compound & space group & system & experiment & theory & mean atomic volume [Å³ per atom] \\
\hline
Zn$_{12}$Sm & I4/mmm, #139 & - & volume 15.98 Å³/atom (diffraction) & DFT-r2SCAN & 15.2 \\
MnAu5 & Amm2 & - & - & PET-OMat-S (machine-learned potential) & 17.5 \\
Zr$_{23}$MnN$_{12}$ & Pmm2, #25 & - & - & DFT-r2SCAN & 16.0 \\
NpCu$_{2}$Ba$_{2}$Se$_{5}$ & C2/m, #12 & - & - & r2SCAN+rVV10 & 25.7 \\
In$_{5}$Ba$_{2}$P$_{5}$ & Pnma, #62 & - & volume 26.16 Å³/atom (293 K, diffraction) & r2SCAN+rVV10 & 26.4 \\
Zn$_{2}$Hg$_{2}$CdSe$_{5}$ & R3m, #160 & - & - & DFT-r2SCAN & 26.6 \\
Ga$_{2}$CoNb & P4/mmm, #123 & -2% uniaxial strain along [100] & - & DFT-PBEsol & 13.6 \\
VAl$_{2}$La$_{3}$O$_{9}$ & C2/m, #12 & - & - & r2SCAN+U & 11.2 \\
Sr2CaInC (strontium calcium indium carbide) & P4/mmm, no. 123 & - & - & HSE12s & 30.9 \\
Ge$_{2}$TiF$_{8}$ & C2/m, #12 & - & - & rVV10 & 14.6 \\
PtSiS & Pbca, #61 & - & - & DFT-HSE06 & 16.3 \\
Sn$_{2}$Mg$_{2}$K$_{3}$Rb & Pm, #6 & - & - & DFT-r2SCAN & 40.2 \\
IrAg$_{2}$BaF$_{8}$ & P2/m, #10 & +3% biaxial strain in the (100) plane & - & DFT-PBEsol & 15.8 \\
Zn$_{3}$Cu$_{2}$NiHf$_{3}$ & P$\bar{6}$2m, #189 & - & - & DFT-r2SCAN & 15.4 \\
AlGa$_{3}$N$_{3}$Sb & Cm, #8 & - & - & BEEF-vdW & 15.2 \\
In$_{3}$Fe$_{2}$ & P$\bar{3}$m1, #164 & - & - & WC & 18.7 \\